Crystal	Space group	Case	Functional	Remark	Result	experimental value
calcium hexaborate	P2$_{1}$/c	-	r²SCAN	-	average on-site force constant of Ca 133 N/m; average on-site force constant of B 623 N/m; average on-site force constant of O 456 N/m	-
copper zinc chromium selenide Cu$_{3}$ZnCr$_{8}$Se$_{16}$	R3m	-	r²SCAN	-	Cu phonon band center 141 1/cm; Zn phonon band center 148 1/cm; Cr phonon band center 211 1/cm; Se phonon band center 158 1/cm	-
BaSrAuAs	F-43m	-	r2SCAN+rVV10	-	first-neighbor distance r(Ba–As) 3.36 angstrom; first-neighbor distance r(Ba–Au) 3.36 angstrom; first-neighbor distance r(Sr–Au) 3.36 angstrom	-
lanthanum lutetium niobium oxide LaLuNb$_{2}$O$_{8}$	Cm	-	r2SCAN+rVV10	-	atomic volume 13.2 Å³ per atom	-
cobalt oxyhydroxide	Pnma	-	r2SCAN+rVV10	-	total magnetic moment per atom 0.00 Bohr magnetons per atom	-
intermetallic SrZn$_{3}$Al	I4mm	-	r²SCAN	-	mean Bader charge on strontium atoms 1.36 e; mean Bader charge on zinc atoms -0.58 e; mean Bader charge on aluminum atoms 0.39 e	-
intermetallic Hf$_{6}$RhBi$_{2}$	P$\bar{6}$2m	-	r²SCAN	-	plasma frequency 3.43 eV; RMS Fermi velocity 4.42 ×10⁵ m/s; electrical resistivity times electron MFP 18.6 ×10⁻¹⁶ Ω m²; lowest plasma frequency ω$_{p}$ 1.84 eV; maximum plasma energy ħω_p 5.35 eV; electrical resistivity times electron mean free path (ρ·λ) for transport along the best axis 7.78 ×10⁻¹⁶ Ω m²	-
intermetallic VFe$_{2}$Zn	Fm$\bar{3}$m	-	r²SCAN	-	interband contribution to ε$_{2}$ at 0.5 eV 39; interband contribution to ε$_{2}$ at 0.75 eV 34; interband contribution to ε$_{2}$ at 1 eV 33; interband contribution to ε$_{2}$ at 1.25 eV 32; interband contribution to ε$_{2}$ at 1.5 eV 25; interband contribution to ε$_{2}$ at 2 eV 24	-
intermetallic PtCu$_{5}$Co$_{4}$	P3m1	-	MACE-MPA-0 (machine-learned potential)	-	elastic stiffness c44 47.26 GPa; ν$_{VRH}$ 0.327; polycrystalline longitudinal elastic wave velocity v$_{l}$ 4.909 km/s; v$_{t}$ (polycrystal) 2.489 km/s; Θ$_{D}$ (elastic) 361.5 K	-
BaHfSi3O9	P-6c2	(0001) surface, ending in half a plane of BaHf over 3 O, from the bulk band edges	r²SCAN	-	surface electron affinity (EA) -1.59 eV	-
intermetallic MgRh$_{2}$Ga	P6$_{3}$/mmc	(0001) surface plane	r²SCAN	-	surface energy σ 1.42 J m⁻²	-
VP2O7	Fdd2	at 600 K	r2SCAN+U	-	50% quantile of the κ$_{L}$-weighted phonon frequency distribution 100 1/cm; 90% quantile of the κ$_{L}$-weighted phonon frequency distribution 717 1/cm	-
Hg$_{2}$GeO$_{4}$	Fddd	at T = 600 K	r2SCAN+rVV10	-	a-axis κ$_{ph}$ within one 100 nm crystallite 1.2 W m-1 K-1; lattice thermal conductivity along the b axis within a single 100 nm grain 0.71 W m-1 K-1; intragrain lattice thermal conductivity along c for a grain size of 100 nm 2.3 W m-1 K-1	-
BaNi3(P2O7)2	P21/c	-	r2SCAN+U shifted to the HSE06 gap	-	long-wavelength limit of the optical refractive index n$_{∞}$ 1.70; electronic dielectric constant 2.89; n(589 nm) 1.72; optical birefringence (λ → ∞) 0.019; refractive-index anisotropy at 589 nm 0.019; Abbe number 65	-
intermetallic Mn$_{2}$Pt$_{3}$Cu	Pmmm	-	r2SCAN + SOC	-	MAE per unit volume 3.71 MJ/m³; magnetic anisotropy energy (MAE) 0.99 meV per magnetic atom	-
AgBiS2	R-3m	N on S's site	r2SCAN with HSE06 band edges	-	charge-state transition level (0/-1) referenced to the VBM 0.00 eV; charge-state transition level (0/-1) under the CBM 1.11 eV	-
μ-Nb6Fe7	R-3m	-	r²SCAN	-	atomic volume 14.5 Å³ per atom	-
CaMgPd2	P4/mmm	-	r²SCAN	-	EFG V$_{zz}$ (Ca) 1.85 ×10²¹ V/m²; asymmetry parameter η of the Ca EFG tensor 0.00; abs(C$_{Q}$) for Ca 1.82 MHz; highest Ca NQR frequency 0.391 MHz; EFG V$_{zz}$ (Mg) -0.13 ×10²¹ V/m²; asymmetry parameter η of the Mg EFG tensor 0.00	-
intermetallic YCu$_{3}$Ga$_{2}$	Cmmm	-	r²SCAN	-	partial DOS of Y 4d states at E$_{F}$ per eV and Y atom 0.64; partial DOS of Cu 3d states at E$_{F}$ per eV and Cu atom 0.099; partial DOS of Ga 4s states at E$_{F}$ per eV and Ga atom 0.029; partial DOS of Ga 4p states at E$_{F}$ per eV and Ga atom 0.35	-
orthorhombic tin selenide	Pnma	-	r²SCAN	-	E$_{form}$ -0.46 eV per atom	formation enthalpy -91 kJ/mol (298 K, thermochemical tables)
YWN3	P21/m	electrons	HSE06 + SOC	-	thermopower S with 1e+18 carriers/cm³ at 600 K -531 μV/K; thermopower S with 1e+19 carriers/cm³ at 600 K -335 μV/K; thermopower S with 1e+20 carriers/cm³ at 600 K -154 μV/K; thermopower S with 1e+21 carriers/cm³ at 600 K -40 μV/K	-
intermetallic W$_{2}$RhZn	P4mm	-	r²SCAN	-	theoretical density 15.08 g/cm³; decomposition energy ΔE$_{d}$ (compound minus competing phases) 61 meV/atom; atomization energy per atom 5.89 eV per atom; electronic density of states at the Fermi level N(E$_{F}$) 0.51 per eV per atom	-
C4H8CuN2O6	P21/c	-	r2SCAN+rVV10	-	E_above_hull 155 meV/atom; atomization energy per atom 4.53 eV per atom; theoretical density 1.88 g/cm³	-
terbium gallium aluminum oxide Tb$_{2}$GaAlO$_{6}$	P2$_{1}$/c	-	HSE	4f levels left out	theoretical bandgap 6.87 eV	-